Crystal  Symmetry  Functional  Result  lab value
2H-AgNiO₂  P6₃/mmc  r²SCAN  magnetisation μ0M 0.26 T; P(EF) 100 %  -
Fe₃(P₂O₇)₂  P1  r²SCAN+U  magnetisation μ0M 0.17 T  -
Cs2CrVS4  Fddd  r²SCAN+rVV10  magnetisation μ0M 0.25 T  -
K₃AgF₆ (potassium silver fluoride)  P2₁/c  r²SCAN  magnetisation μ0M 0.13 T  -
Cs₂HgNpCl₆ (cesium mercury neptunium chloride)  Pmmn  r²SCAN+rVV10  magnetisation μ0M 0.088 T  -
La-Pd-Au compound La₆PdAu₂  P2₁/c  r²SCAN  magnetisation μ0M 0.049 T; P(EF) 3 %  -
Sr2MnInSe5  Cmc21  r²SCAN+rVV10  magnetisation μ0M 0.20 T; P(EF) 100 %  -
Li₄MnHfO₆ (lithium manganese hafnium oxide)  C2  r²SCAN+U  magnetisation μ0M 0.32 T  -
Cs₂Ni(SO₄)₂·6H₂O  P2₁/c  r²SCAN+U  magnetisation μ0M 0.065 T  -
Sr-Mg-Zn compound SrMgZn  P-62m  r²SCAN  magnetisation μ0M 0.030 T; P(EF) 10 %  -
CaRhAsO₆  P-31c  r²SCAN  magnetisation μ0M 0.21 T; P(EF) -100 %  -
Mn4FeGe3  P-31m  r²SCAN  magnetisation μ0M 1.58 T; P(EF) -15 %  Mn0.8Fe0.2Ge0.6 (alloy, P63/mcm): saturation moment per atom = 1.469 μB (saturation moment per metal atom)
Sr₃As (strontium arsenide)  R-3m  r²SCAN+rVV10  magnetisation μ0M 0.045 T; P(EF) -20 %  -
Co-Zn compound Co₄Zn₃  I4/mmm  r²SCAN  magnetisation μ0M 0.93 T; P(EF) -42 %  -
MoFe₂Ge₃ (molybdenum iron germanide)  Pmc2₁  r²SCAN  magnetisation μ0M 0.58 T; P(EF) -8 %  -
Rb4ThPu3Se8  R-3m  r²SCAN+rVV10  magnetisation μ0M 0.36 T; P(EF) 100 %  -
La-Bi compound La₅Bi₃  P6₃/mcm  r²SCAN+rVV10  magnetisation μ0M 0.070 T; P(EF) -17 %  -
U₄As₃N₄  Amm2  r²SCAN  magnetisation μ0M 0.35 T; P(EF) 85 %  -
Zr-Nb-Ru compound ZrNbRu₂  P4/mmm  r²SCAN  magnetisation μ0M 0.061 T; P(EF) 49 %  -
Nb₆PtGe (niobium platinum germanide)  Pm-3  r²SCAN  magnetisation μ0M 0.12 T; P(EF) 14 %  -
NaCoIO6  P312  r²SCAN  magnetisation μ0M 0.11 T  -
Ti4VIn3  P4/mmm  r²SCAN  magnetisation μ0M 0.019 T; P(EF) 17 %  -
Y-Sc-Mg compound YSc₂Mg  P4mm  r²SCAN  magnetisation μ0M 0.061 T; P(EF) -18 %  -
La-Y-Co-Cu compound LaYCoCu  Amm2  r²SCAN  magnetisation μ0M 0.058 T; P(EF) 13 %  -
CaInPuBr₆ (calcium indium plutonium bromide)  P-31c  r²SCAN+rVV10  magnetisation μ0M 0.18 T  -
CrMnP  P-62m  r²SCAN  magnetisation μ0M 0.43 T; P(EF) 29 %  -
Ba-Zn-Ga compound Ba₄ZnGa  P4/mmm  r²SCAN+rVV10  magnetisation μ0M 0.011 T; P(EF) -8 %  -
Nb-W-Co compound Nb₂WCo₉  P4/mmm  r²SCAN  magnetisation μ0M 0.37 T; P(EF) -86 %  -
SrV₆O₁₁ (strontium vanadium oxide)  Cc  r²SCAN+U  magnetisation μ0M 0.37 T  -
FrHgPuSe3  Cmcm  r²SCAN+rVV10  magnetisation μ0M 0.30 T  -
TaMnP  P-62m  r²SCAN  magnetisation μ0M 0.21 T; P(EF) 6 %  -
MnNi₉Sb₂ (manganese nickel antimonide)  P4/mmm  r²SCAN  magnetisation μ0M 0.49 T; P(EF) 5 %  -